{"compound": "SiYZn11", "space_group": "C2/m", "method": "DFT (r2SCAN)", "imaginary part of the dielectric constant due to interband transitions at 3 eV": 19, "imaginary part of the dielectric constant due to interband transitions at 5 eV": 4.5}
{"compound": "MgCd2S3", "space_group": "Cmc21", "system": "(010) surface, 3.5 Å film", "method": "WC", "valence band maximum below the vacuum level [eV]": 5.91}
{"compound": "ordered Ba1.5Ca1.5MoN4", "space_group": "P2_12_12_1", "method": "DFT (r2SCAN)", "bulk elastic modulus [GPa]": 68}
{"compound": "LiNbO3-type LiO3Ta", "system": "n-type conduction", "method": "r2SCAN with spin–orbit coupling", "Seebeck coefficient S at T = 300 K and doping concentration 1e+18 cm⁻³ [μV K⁻¹]": -656, "Seebeck coefficient S at T = 300 K and doping concentration 1e+19 cm⁻³ [μV K⁻¹]": -459, "Seebeck coefficient S at T = 300 K and doping concentration 1e+20 cm⁻³ [μV K⁻¹]": -274, "Seebeck coefficient S at T = 300 K and doping concentration 1e+21 cm⁻³ [μV K⁻¹]": -128}
{"compound": "GaS", "space_group": "P-6m2", "method": "r2SCAN and r2SCAN+rVV10", "remark": "signs depend on the cell's orientation", "r22 (electronic contribution) [pm/V]": 1.90}
{"compound": "MnPS3", "space_group": "C2/m", "system": "temp. 300 K", "method": "r2SCAN+rVV10", "a-axis phonon thermal conductivity κph [W/(m K)]": 6.9, "lattice thermal conductivity along the b axis [W/(m K)]": 6.1, "κL,c [W/(m K)]": 2.5, "expt.": "thermal conductivity = 6.3 W/(m K) (single crystal, in the basal plane, 300 K, time-resolved magneto-optical Kerr effect), thermal conductivity = 1.1 W/(m K) (single crystal, along c, 300 K, time-resolved magneto-optical Kerr effect)"}
{"compound": "C3K5N6", "space_group": "Im-3m", "method": "DFT (r2SCAN)", "volumetric mass density [g/cm3]": 2.08}
{"compound": "MgO8W3", "space_group": "C2/m", "method": "r2SCAN+U", "total magnetic moment per atom [μB per atom]": 0.33}
{"compound": "CoMn2SiO4", "space_group": "Cm", "method": "r2SCAN+U and HSE06", "elastic stiffness constant C11 [GPa]": 133, "elastic stiffness constant C12 [GPa]": 90.3, "elastic stiffness constant C13 [GPa]": 90.8, "elastic stiffness constant C22 [GPa]": 195, "elastic stiffness constant C23 [GPa]": 92.0, "elastic stiffness constant C33 [GPa]": 108}
{"compound": "Br2Ti", "space_group": "C2/m", "system": "free-standing 2D crystal, layer count 2", "method": "HSE06+D3", "cleavage energy [J m-2]": 0.23}
{"compound": "Ca2N2Zn", "space_group": "I4/mmm", "system": "Zn_Ca, under the most favorable growth conditions for the defect", "method": "r2SCAN with HSE06 band edges", "formation energy (EF = Eg/2) [eV]": 2.05}
{"compound": "C3Ge2Si3Sn4", "space_group": "P1", "method": "hybrid DFT (HSE06)", "heat of formation [eV/atom]": 0.69}